Computed values

- AgCrSe2 (space group R3m): DFT-r2SCAN average sound velocity vm 2.27 km/s, maximum sound velocity over all directions 4.82 km/s, minimum sound velocity over all directions 1.63 km/s, Zac (polycrystalline) 25.6 MRayl, Cahill–Watson–Pohl κL,min at T = 300 K 0.56 W m-1 K-1; vs lab value: mean speed of sound 2.003 km/s (295 K, Debye average of pulse-echo speeds of sound)
- CdSe₂O₅ (space group C2/c, monoclinic): DFT-r2SCAN second-order elastic constant C11 91.9 GPa, second-order elastic constant C12 44.4 GPa, second-order elastic constant C13 10.5 GPa, second-order elastic constant C22 105 GPa, second-order elastic constant C23 19.4 GPa, second-order elastic constant C33 40.0 GPa
- Ba₃CaCuSi₆O₁₇ (space group Ama2, orthorhombic): DFT-r2SCAN distance to the convex hull 9 meV per atom, cohesive energy 6.18 eV/atom, calculated density 3.86 g/cm³
- SrLa₂Si₂ (strontium lanthanum silicide) (space group P4/mbm, tetragonal): DFT-r2SCAN perceptual lightness L* 74, CIELAB a* (+ red, − green) 3, CIE 1976 b* coordinate 0.00, chroma C* 3
- InW₃Te₃ (indium tungsten telluride) (space group P6₃/m, hexagonal): r²SCAN+rVV10 mean atoms-in-molecules (AIM) basin volume for In 28.2 Å3, mean atoms-in-molecules (AIM) basin volume for W 15.8 Å3, mean atoms-in-molecules (AIM) basin volume for Te 34.6 Å3
- Ti₃VGa₂N₂ (titanium vanadium gallium nitride) (space group P3m1, trigonal): DFT-r2SCAN second-order elastic constant C11 325 GPa, second-order elastic constant C12 80.5 GPa, second-order elastic constant C13 102 GPa, second-order elastic constant C33 312 GPa, second-order elastic constant C44 134 GPa, second-order elastic constant C14 2.9 GPa
- W₃MoSe₄S₄ (space group P6̄m2, hexagonal): HSE06+SOC undoped electrical conductivity over relaxation time along the a axis at 600 K 0.00082 ×10¹⁸ per Ω m s, undoped electrical conductivity over relaxation time along the a axis at 900 K 0.028 ×10¹⁸ per Ω m s
- intermetallic Mg₅Y (space group P4/mmm, tetragonal): DFT-r2SCAN computed band gap Eg 0.00 eV
- Sr₂PdSn₂O₈ (strontium palladium tin oxide) (space group C2/m, monoclinic): DFT-r2SCAN compression modulus 113 GPa
- Pt₂VS₆ (platinum vanadium sulfide) (space group C2/m, monoclinic): DFT-HSE06 highest spin moment of any atom 1.106 μB
- YCu5In7 (space group Imm2): DFT-r2SCAN electric field gradient Vzz at Y -0.64 ×10²¹ V/m², EFG asymmetry parameter η at the Y site 0.95
- Ba2Zn2SnSi (space group P-6m2): DFT-r2SCAN electric field gradient Vzz at Ba -3.97 ×10²¹ V/m², EFG asymmetry parameter η at the Ba site 0.00, Ba quadrupolar coupling magnitude 22.7 MHz, highest Ba NQR frequency 11.3 MHz, electric field gradient Vzz at Sn -3.93 ×10²¹ V/m², EFG asymmetry parameter η at the Sn site 0.00
- NaCe3GeS7 (space group P63): DFT-r2SCAN cerium 5d occupation number per atom 1.7, cerium 4f occupation number per atom 1.2, band center ε_4f − E_VBM of occupied Ce states -0.25 eV, germanium 4s occupation number per atom 1.2, band center ε_4s − E_VBM of occupied Ge states -10.92 eV, germanium 4p occupation number per atom 2.1
- intermetallic Ba₂Zn₃ (space group Cmcm, orthorhombic): DFT-r2SCAN product of resistivity and electron mean free path along the least favourable axis 36.9 ×10⁻¹⁶ Ω m²
- CsSnPBr6 (space group P312): DFT-PBEsol lowest optical-branch frequency at the BZ center (negative for an imaginary mode) -48.28 cm⁻¹
- MgCu8Zn2 (space group Immm): DFT-r2SCAN DOS(EF) 0.28 per eV per atom